Computed values

At the DFT-HSE06 level, orthorhombic UScLiS4 [#74] shows a theoretical minimum direct band gap of 1.98 eV.
According to r2SCANh, monoclinic Ga2InN3 [#9] has a theoretical minimum direct band gap of 1.84 eV, a theoretical E_g^SOC of 1.84 eV, a density ρ of 6.54 g cm⁻³ and an E_hull (compound itself excluded from the hull) of 39 meV/atom.
At the DFT-HSE06 level, monoclinic Ga3SiCN3 [#6] shows a theoretical minimum direct band gap of 3.85 eV and a theoretical E_g^SOC of 3.84 eV.
When ZrO2 (Fm-3m) is measured, the band gap is 5.8 eV (cubic fluorite, indirect). When ZrO2 (monoclinic, P21/c) is measured, the smallest direct gap is 5.3 eV (electron energy loss spectroscopy). At the GW (G0W0@r2SCAN) level, cubic zirconia [#225] shows a theoretical minimum direct band gap of 5.59 eV, a QP renormalization factor Z_VBM of 0.77, a renormalisation factor Z at the conduction-band minimum of 0.81, a theoretical E_g^SOC of 5.26 eV and a theoretical lowest direct energy gap with spin–orbit effects of 5.59 eV.
At the DFT-HSE06 level, BaNiUS3 [Cmcm] shows a theoretical minimum direct band gap of 1.04 eV.
According to DFT-HSE06, C-type RhP3O9 has a theoretical minimum direct band gap of 4.09 eV and a theoretical E_g^SOC of 4.07 eV.
According to DFT-HSE06, CaIrF5 [C2/c] has a theoretical minimum direct band gap of 3.14 eV, a theoretical E_g^SOC of 3.05 eV and a theoretical lowest direct energy gap with spin–orbit effects of 3.05 eV.
At the DFT-HSE06 level, orthorhombic dysprosium aluminate (remark: 4f levels left out) shows a theoretical minimum direct band gap of 7.47 eV.
At the DFT-HSE06 level, hexagonal InMnY3S7 [#173] shows a theoretical minimum direct band gap of 3.02 eV.
At the DFT-HSE06 level, murdochite-type MnMg6O8 shows a theoretical minimum direct band gap of 4.67 eV.
At the DFT-HSE06 level, monoclinic IrO9Se3 [#9] shows a theoretical minimum direct band gap of 1.05 eV.
At the DFT-HSE06 level, orthorhombic NiCa4O5 [#26] shows a theoretical minimum direct band gap of 4.44 eV, a density ρ of 3.89 g cm⁻³ and an E_hull (compound itself excluded from the hull) of 44 meV/atom.
At the r2SCAN+rVV10 level, AlMoO3(PO4) [P21/c] shows a theoretical minimum direct band gap of 3.71 eV.
At the DFT-HSE06 level, monoclinic ZrInCuTe3 [#11] shows a theoretical minimum direct band gap of 0.45 eV, a theoretical E_g^SOC of 0.16 eV and a theoretical lowest direct energy gap with spin–orbit effects of 0.39 eV.
At the DFT-HSE06 level, cubic UCsO3 [#221] shows a theoretical minimum direct band gap of 3.73 eV.
At the DFT-r2SCAN level, In(SeO3)F [P-1] shows a theoretical minimum direct band gap of 3.86 eV.
At the r2SCAN+rVV10 level, monoclinic HgLiRbBr4 [#11] shows a theoretical minimum direct band gap of 2.56 eV and a theoretical E_g^SOC of 2.51 eV.
According to DFT-HSE06, trigonal InSiTe3 [#162] has a theoretical minimum direct band gap of 1.26 eV.
According to DFT-HSE06, tetragonal SnGaCuS4 [#82] has a theoretical minimum direct band gap of 2.21 eV, a theoretical E_g^SOC of 2.21 eV, a density ρ of 4.04 g cm⁻³ and an E_hull (compound itself excluded from the hull) of 28 meV/atom.
At the r2SCAN+rVV10 level, triclinic C13H14CuN4O2S [#2] shows a theoretical minimum direct band gap of 1.25 eV.
According to DFT-HSE06, rhombohedral ordered InBr0.8Cl0.2 [#166] has a theoretical minimum direct band gap of 1.58 eV and a theoretical E_g^SOC of 1.53 eV.
At the DFT-HSE06 level, monoclinic C8H24Cl2N4 [#14] shows a theoretical minimum direct band gap of 6.78 eV and a theoretical E_g^SOC of 6.77 eV.
According to DFT-HSE06, monoclinic MoSr3O6 [#14] has a theoretical minimum direct band gap of 3.90 eV.
As measured, BiSeI (Pnma) has an optical gap of 1.32 eV (light polarised E perpendicular to c). As measured, BiSeI (Pnma) has a smallest direct gap of 1.39 eV (film, room-temperature photoluminescence peak). At the DFT-HSE06 level, orthorhombic BiSeI (bismuth selenoiodide) [#62] shows a theoretical minimum direct band gap of 2.20 eV, a theoretical E_g^SOC of 1.39 eV and a theoretical lowest direct energy gap with spin–orbit effects of 1.43 eV.
At the DFT-HSE06 level, monoclinic WTi4O11 [#12] shows a theoretical minimum direct band gap of 3.76 eV, a density ρ of 4.55 g cm⁻³ and an E_hull (compound itself excluded from the hull) of 27 meV/atom.
According to r2SCAN+U, trigonal NpCoHgO6 [#163] has a theoretical minimum direct band gap of 0.45 eV, a theoretical E_g^SOC of 0.16 eV and a theoretical lowest direct energy gap with spin–orbit effects of 0.16 eV.
At the DFT-HSE06 level, tetragonal AuRb4O4 [#87] shows a theoretical minimum direct band gap of 1.05 eV.
At the DFT-HSE06 level, tetragonal MgBaSbF [#129] shows a theoretical minimum direct band gap of 1.75 eV and a theoretical E_g^SOC of 1.53 eV.
Experimentally, ScN (Fm-3m) has a smallest direct gap of 2.1 eV (rock-salt). At the RPBE level, rock-salt scandium nitride shows a theoretical minimum direct band gap of 1.00 eV.
At the DFT-HSE06 level, C16H28Cl2Pt [P-1] shows a theoretical minimum direct band gap of 3.96 eV, a theoretical E_g^SOC of 3.78 eV and a theoretical lowest direct energy gap with spin–orbit effects of 3.82 eV.
At the DFT-HSE06 level, trigonal CuCeLiP2 [#156] shows a theoretical minimum direct band gap of 1.46 eV and a theoretical E_g^SOC of 1.08 eV.
At the DFT-HSE06 level, monoclinic Mo4LaRb5O16 [#10] shows a theoretical minimum direct band gap of 5.49 eV and a theoretical E_g^SOC of 5.41 eV.